First-principles data

cubic NaClO₄ (sodium perchlorate) (F4̄3m, #216) by r²SCAN -> volume 26 A^3/atom; vs experiment: NaClO4 (Cmcm): volume = 13.58 Å³/atom (diffraction)
Yb4Sb2O (I4/mmm) by r²SCAN -> volume 25 A^3/atom
MnSiF6 (R-3) by r²SCAN+rVV10 -> volume 11 A^3/atom
cubic CdH (cadmium monohydride) (F4̄3m, #216) by r²SCAN -> volume 15 A^3/atom